Q: What does r2SCAN give for rhombohedral sodium antimonate (R-3c)?
A: The magnetic moment per atom is 0.00 μB per atom.

Task: estimate the r²SCAN+rVV10 result for rhombohedral CsTlTe (R3m).
Answer: magnetic moment per atom 0.00 μB per atom

Q: What does HSE06 give for orthorhombic Ba3Tm2S6 (Cmcm) (remark: 4f moments left out)?
A: The magnetic moment per atom is 0.00 μB per atom.

Task: estimate the r²SCAN+rVV10 result for tetragonal ordered Na2.5Li0.5Bi (P4/nmm).
Answer: magnetic moment per atom 0.00 μB per atom

Task: estimate the r²SCAN+rVV10 result for tetragonal Na3Ag4Te4 (P4mm).
Answer: magnetic moment per atom 0.00 μB per atom

Task: estimate the r²SCAN+U result for trigonal Na2UF6 (P-3) (remark: the magnetic order is undecided).
Answer: magnetic moment per atom 0.00 μB per atom

Task: estimate the r2SCAN result for hexagonal barium titanate (P63/mmc).
Answer: magnetic moment per atom 0.00 μB per atom

Task: estimate the r2SCAN result for cubic UCo2Sn (Fm-3m).
Answer: magnetic moment per atom 0.11 μB per atom

Task: estimate the r2SCAN result for tetragonal lithium magnesium orthosilicate (I-4).
Answer: magnetic moment per atom 0.00 μB per atom

Task: estimate the r2SCAN result for Na3TbTl4 (R32) (remark: 4f moments left out).
Answer: magnetic moment per atom 0.00 μB per atom

Task: estimate the r2SCAN result for Ti2V2C3P (P63/mmc).
Answer: magnetic moment per atom 0.04 μB per atom

Task: estimate the optB86b-vdW result for SnO (Pca21).
Answer: magnetic moment per atom 0.00 μB per atom

Task: estimate the r2SCAN result for rhombohedral Bi3ScO3F6 (R-3).
Answer: magnetic moment per atom 0.00 μB per atom

Task: estimate the r2SCAN result for trigonal Cs2PbF6 (P-3m1).
Answer: magnetic moment per atom 0.00 μB per atom

Task: estimate the r²SCAN+rVV10 result for triclinic PdSeIBr (P-1).
Answer: magnetic moment per atom 0.00 μB per atom

Q: What does PBE give for orthorhombic LaAuTe (Pnma)?
A: The magnetic moment per atom is 0.00 μB per atom.

In the lab, EuAgAs (P63/mmc) shows a saturation moment per atom of 2.25 μB (single crystal, in a saturating field, along c, 2 K, dc magnetization at 9 T).
Q: What does PBE give for hexagonal EuAgAs (P63/mmc)?
A: The magnetic moment per atom is 2.33 μB per atom.

Q: What does PBEsol give for orthorhombic BaAg2 (Imma)?
A: The magnetic moment per atom is 0.00 μB per atom.

Task: estimate the r²SCAN+rVV10 result for CsNbN2 (Fd-3m).
Answer: magnetic moment per atom 0.00 μB per atom

Q: What does r2SCAN give for cubic ScZrCu2 (Fm-3m)?
A: The magnetic moment per atom is 0.00 μB per atom.

Q: What does r²SCAN+rVV10 give for BaAuSF (P4/nmm)?
A: The magnetic moment per atom is 0.00 μB per atom.

Task: estimate the r2SCAN result for tetragonal HfAl5 (P4/mmm).
Answer: magnetic moment per atom 0.00 μB per atom

Task: estimate the r²SCAN+D4 result for trigonal IrTeBr (P3m1).
Answer: magnetic moment per atom 0.00 μB per atom

Task: estimate the r²SCAN+rVV10 result for cubic RbAg (Pm-3m).
Answer: magnetic moment per atom 0.00 μB per atom

Q: What does r²SCAN+rVV10 give for cubic Hg3Se2Br2 (I213)?
A: The magnetic moment per atom is 0.00 μB per atom.

Task: estimate the r2SCAN result for orthorhombic Cs2LuAgC6 (Imm2).
Answer: magnetic moment per atom 0.00 μB per atom

Q: What does r2SCAN give for triclinic HfNbIr4B4 (P1)?
A: The magnetic moment per atom is 0.00 μB per atom.

Q: What does PBE give for rhombohedral RbCuCd4As2 (R-3m)?
A: The magnetic moment per atom is 0.00 μB per atom.

Q: What does HSE06 give for tetragonal BaPbCu2O4 (I4mm)?
A: The magnetic moment per atom is 0.00 μB per atom.

Task: estimate the r2SCAN result for orthorhombic Ca3Y(BO3)3 (Ama2).
Answer: magnetic moment per atom 0.00 μB per atom

Q: What does PBE give for orthorhombic PaRhGa2 (Cmcm)?
A: The magnetic moment per atom is 0.00 μB per atom.

Task: estimate the r2SCAN result for Ba3Pd2 (R3m).
Answer: magnetic moment per atom 0.00 μB per atom